Computed values

At the r2SCAN+D3(BJ)-ATM level, tetragonal AgAlCd<sub>2</sub>Te<sub>4</sub> (I-42m) shows a direction-averaged optical dielectric constant of 7.532 and a direction-averaged n(0) of 2.744.

According to PBEsol, trigonal AsGa<sub>4</sub>P<sub>3</sub> (P3m1) (biaxial ε<sub>∥</sub> = +1%, (11-20) plane) (remark: doubtful) has a direction-averaged optical dielectric constant of 11.09 and a direction-averaged n(0) of 3.330.

According to PBEsol, trigonal BrCaO<sub>6</sub>Tl (P312) (using the CaTlO<sub>6</sub>I cell parameters) (remark: doubtful) has a direction-averaged optical dielectric constant of 4.718 and a direction-averaged n(0) of 2.172.

At the r2SCAN+D3(BJ) level, trigonal AsBaHMg (P3m1) shows a direction-averaged optical dielectric constant of 7.185, a direction-averaged n(0) of 2.680 and a signed birefringence (n<sub>ε</sub> − n<sub>ω</sub>) of -0.092.

According to PBEsol, triclinic Cd<sub>2</sub>Mg<sub>2</sub>S<sub>3</sub>Se (P1) has a direction-averaged optical dielectric constant of 5.707 and a direction-averaged n(0) of 2.389.

According to PBEsol, AgZn2AlSe2S2 (Fmm2) has a direction-averaged optical dielectric constant of 6.826 and a direction-averaged n(0) of 2.613.

According to r2SCAN, monoclinic AlLuO<sub>7</sub>Si<sub>2</sub> (C2) has a direction-averaged optical dielectric constant of 3.083 and a direction-averaged n(0) of 1.756.

At the EV93 level, orthorhombic HfO<sub>4</sub>Sn (Cmmm) shows a direction-averaged optical dielectric constant of 4.211 and a direction-averaged n(0) of 2.052.

According to r2SCAN+D3(BJ)-ATM, GeSe2 (I-42d) has a direction-averaged optical dielectric constant of 6.522, a direction-averaged n(0) of 2.554 and a signed birefringence (n<sub>ε</sub> − n<sub>ω</sub>) of 0.066. Experimentally, GeSe2 (phase not stated) has a refractive index of 2.65 (at 589 nm, least principal value).

According to r2SCAN, orthorhombic zinc metasilicate (Ibam) (remark: doubtful: a label or description may not fit the structure that was computed) has a direction-averaged optical dielectric constant of 2.566.

At the LDA level, 2H-copper(I) aluminate (P6<sub>3</sub>/mmc) shows a direction-averaged optical dielectric constant of 5.708, a direction-averaged n(0) of 2.389 and a signed birefringence (n<sub>ε</sub> − n<sub>ω</sub>) of -0.352. In the lab, CuAlO2 (R-3m) shows an electronic permittivity of 5.1 (single crystal, in the basal plane, fit to refractive-index dispersion from interference fringes).

According to LDA, BaPdO3 (P63mc) (+2.4% uniaxial strain along [11-20]) has a direction-averaged optical dielectric constant of 5.604 and a direction-averaged n(0) of 2.367.

According to PBEsol, rhombohedral AlCdIn<sub>3</sub>O<sub>8</sub>Zn (R3m) (remark: doubtful) has a direction-averaged optical dielectric constant of 4.730 and a direction-averaged n(0) of 2.175.

At the r2SCAN+D4 level, monoclinic Mg<sub>4</sub>S<sub>2</sub>Se<sub>2</sub>TeZn (Cm) shows a direction-averaged optical dielectric constant of 4.626 and a direction-averaged n(0) of 2.151.

According to PBEsol, tetragonal magnesium thioaluminate (P-42m) has a direction-averaged optical dielectric constant of 4.697, a direction-averaged n(0) of 2.167 and a signed birefringence (n<sub>ε</sub> − n<sub>ω</sub>) of -0.080.

At the EV93 level, SrLa2O2F4 (I4/mmm) shows a direction-averaged optical dielectric constant of 3.335, a direction-averaged n(0) of 1.826 and a signed birefringence (n<sub>ε</sub> − n<sub>ω</sub>) of -0.052.

At the PBEsol level, rhombohedral BiCd<sub>2</sub>O<sub>6</sub>Y (R3) (remark: doubtful) shows a direction-averaged optical dielectric constant of 5.454 and a direction-averaged n(0) of 2.335.

At the r2SCAN level, Li2LaBiSe4 (P2/m) shows a direction-averaged optical dielectric constant of 7.912 and a direction-averaged n(0) of 2.813.

At the PBEsol level, trigonal NaRhS<sub>2</sub> (P-3m1) ([11-20] axis strained by +2%, remaining dimensions unchanged) (remark: doubtful) shows a direction-averaged optical dielectric constant of 11.55 and a direction-averaged n(0) of 3.398.

According to EV93, LiAlSnSe4 (I-4) has a direction-averaged optical dielectric constant of 5.441, a lowest photon energy hν with α ≥ 10 μm⁻¹ of 2.583 eV, a reflectance R at λ = 589 nm of 22.22 %, an optical constant n at 589 nm of 2.784, an absorption index k at 589 nm of 0.001 and an optical constant n at 193 nm of 2.020.

At the PBEsol level, orthorhombic Ag<sub>2</sub>AsCs<sub>4</sub>P (Amm2) (remark: doubtful) shows a direction-averaged optical dielectric constant of 7.295 and a direction-averaged n(0) of 2.701.

At the LDA level, monoclinic AsBiMgO<sub>4</sub> (Cm) shows a direction-averaged optical dielectric constant of 4.705 and a direction-averaged n(0) of 2.169.

According to LDA, rhombohedral BiCa<sub>2</sub>NbO<sub>6</sub> (R-3) has a direction-averaged optical dielectric constant of 6.084, a direction-averaged n(0) of 2.467 and a signed birefringence (n<sub>ε</sub> − n<sub>ω</sub>) of -0.007.

At the r2SCAN level, monoclinic AuLaO<sub>3</sub> (P2<sub>1</sub>/m) shows a direction-averaged optical dielectric constant of 5.077 and a direction-averaged n(0) of 2.253.